DFT results

Formula & Symmetry & Case & Theory & Remark & Result & experiment \\
\hline
Br5Cs2Tl3 & C2/m & neutral F at an interstitial site, 30-atom cell, from the pure elements & optPBE-vdW & doubtful: it includes the strain energy of another functional's geometry & ΔEf -1.6 eV & - \\
IrMgSn3 & C2/m & - & r2SCAN & - & volume per atom 23 A^3/atom & - \\
CaIn2N2 & R-3m & - & r2SCAN & - & Bader volume averaged over Ca sites 11.6 Å³; Bader volume averaged over In sites 18.5 Å³; Bader volume averaged over N sites 15.1 Å³ & - \\
CrF6InV & P312 & at 300 K & r2SCAN+U & - & median group velocity of heat-carrying phonons along the direction of highest thermal conductivity 1.5 km/s; median relaxation time τ of the heat carriers in the direction of maximum thermal conductivity 1.6 ps & - \\
FePt2Ag & R-3m & - & r2SCAN & - & CIELAB lightness L* 83; a* 3; b* 8; colour coordinate C* (CIELAB) 8 & - \\
BrNbTe4 & C2/c & - & r2SCAN+rVV10 & - & volumetric mass density 6.17 g/cm^3; E_compound − E_competing phases 18 meV atom⁻¹; atomization energy per atom 3.49 eV/atom & - \\
Ca2P2PdZn & P-6m2 & - & MS1 & - & formation energy -0.9 eV/atom & - \\
URu3B2 & P6/mmm & - & r2SCAN & metallic, and in good metals electrons carry most of the heat & Pugh's ductility index (B/G) 1.75; longitudinal sound velocity 6.05 km/s; sound velocity vT (shear mode) 3.44 km/s; Debye velocity 3.83 km/s; Debye temp. 486 K; minimum phonon thermal conductivity 1.3 W/m-K & Debye temperature 249 K (calorimetric, T^3 term of low-temperature specific heat) \\
Li3NbS3Se & R3m & - & DD-PBE0 & - & calculated smallest valence-to-conduction band gap at the same k-point 5.143 eV & - \\
F6FeMgNa & P321 & - & r2SCAN+U shifted to the HSE06 gap & - & long-wavelength refractive index 1.44; electronic dielectric constant 2.07; n(589 nm) 1.45; long-wavelength birefringence 0.017; 589 nm birefringence 0.018; Abbe number Vd 56 & - \\
Sr2CdPd4Sb3 & P-4m2 & - & r2SCAN & - & volumetric mass density 7.743 g/cm^3; average nearest-neighbour interatomic distance 2.823 Å; lattice parameter a 4.641 Å; c-axis lattice parameter 10.74 Å; average nearest-neighbor distance at the 4-coordinate Cd site 2.705 Å & - \\
BaGaTaO5 & C2/c & - & HSE06+BSE & - & binding energy E_bind of the lowest momentum-direct exciton 0.700 eV; real part of the complex refractive index at 589 nm with excitonic effects 2.139 & - \\
NbPd3(112) (I4/mmm) on top of MgPSe3(0001) (R-3) & - & - & r2SCAN+rVV10 & - & shortest interfacial contact distance 2.30 Å; potential step due to the interface dipole -0.15 eV & - \\
HgSe2Zn & P-4m2 & - & r2SCAN+rVV10 & - & Pugh's ductility index (B/G) 3.20; longitudinal sound velocity 3.51 km/s; sound velocity vT (shear mode) 1.65 km/s; Debye velocity 1.85 km/s; Debye temp. 188 K; minimum phonon thermal conductivity 0.44 W/m-K & - \\
Ba2NbN3 & C2/c & at 600 K & r2SCAN & - & single-grain lattice thermal conductivity κl (a axis, 100 nm grain) 1.3 W/m-K; lattice thermal conductivity along the b axis within a single 100 nm grain 0.85 W/m-K; lattice thermal conductivity along the c axis within a single 100 nm grain 1.0 W/m-K & - \\
AsCu2Sb & Amm2 & - & r2SCAN & - & PDOS(EF) of copper 3d orbitals per eV per atom of Cu 0.14; PDOS(EF) of antimony 5s orbitals per eV per atom of Sb 0.050; PDOS(EF) of antimony 5p orbitals per eV per atom of Sb 0.50; PDOS(EF) of arsenic 4s orbitals per eV per atom of As 0.043; PDOS(EF) of arsenic 4p orbitals per eV per atom of As 0.43 & - \\
LiS2Si & P2/m & - & r2SCAN & - & energy above the convex hull 32 meV atom⁻¹; atomization energy per atom 4.05 eV/atom; volumetric mass density 2.20 g/cm^3 & - \\
Co4Ge4TaV3 & Cm & - & MACE-MPA-0 (machine-learned potential) & - & volume per atom 13 A^3/atom & - \\
Sc3Ru2Ir & P4/mmm & - & r2SCAN & - & optical dielectric constant (real part, 633 nm) 0.96; imaginary part of the relative permittivity at 633 nm 9.9 & - \\
amorphous Hf–Zr–Si–O (19.7 at.% Hf, 11.3 at.% Zr, 2.3 at.% Si and 66.7 at.% O) & - & - & r2SCAN with HSE06's shift & a learned potential made the glass & calculated optical band gap (Tauc) 5.249 eV; n at 633 nm 2.103 & - \\
NaGaSe2 & I-42d & - & PBEsol & - & volume per atom 26 A^3/atom & - \\
red lead (O4Pb3) & - & O 1s core level & HSE06 & - & binding energy below the valence band edge 526.98 eV & - \\
O3S & P21/c & - & optPBE-vdW & - & lowest optical-branch frequency at the BZ center (negative for an imaginary mode) 48.51 1/cm & - \\
C2Hf4SnZn & P-6m2 & - & r2SCAN & - & optical absorption per unit volume of a small spherical particle in water between 400 and 700 nm 18 μm²/μm³; optical absorption per unit volume of a small spherical particle in water between 700 and 1350 nm 5.7 μm²/μm³ & - \\
amorphous Hf–Si–O–N (32.5 at.% Hf, 3.2 at.% Si, 50.2 at.% O and 14.1 at.% N) & - & - & r2SCAN+rVV10 & a learned potential made the glass; this method failed its lab check; its conductivities tend to be low & κ at 300 K in the Allen-Feldman model 0.771 W/m-K; thermal diffusivity coefficient at 300 K 0.315 mm²/s & - \\
TiRe/AlGaN2(0001) stack & - & - & r2SCAN with HSE06 band edges & this method failed its lab check & n-type Schottky barrier 0.64 eV; p-type Schottky barrier 3.54 eV & - \\
Tb3Cu4Si4 & Immm & - & r2SCAN & - & shortest Si–Si bond length 2.40 Å; Cu–Si nearest-neighbor distance 2.45 Å; Tb–Si nearest-neighbor distance 2.92 Å; Tb–Cu nearest-neighbor distance 2.94 Å & - \\
delafossite CoO2Pd & R-3m & - & r2SCAN & - & high-energy cut-off of the phonon spectrum 90 meV & - \\
Sm2Ti2O7 & Fd-3m & - & r2SCAN & has imaginary modes & electronic dielectric constant 5.50; RI 2.34; double refraction 0.000; below-gap reflectance 0.162; electronic dipole polarizability 19.2 Å³ per formula unit; highest polar LO phonon frequency 703 1/cm & - \\
GaNi2Pd & P4/mmm & - & AM05 & - & DOS within ~0.2 eV of EF 0.959 states/eV per atom; mean Fermi speed 2.508 10⁵ m/s; spin polarization P close to the Fermi level -38.17 %; maximum atom-resolved spin moment 0.322 μ_B & - \\
alpha-Ga4GeO8 & - & -1.5% uniaxial strain along [010] & MACE-MPA-0 (machine-learned potential) & - & elastic strain energy 2.073 meV atom⁻¹; uniaxial stress (tension positive) -3.977 GPa & - \\
CaO6PbSrZr & R3 & - & MS-PBEl & - & me* 0.57 m_e & - \\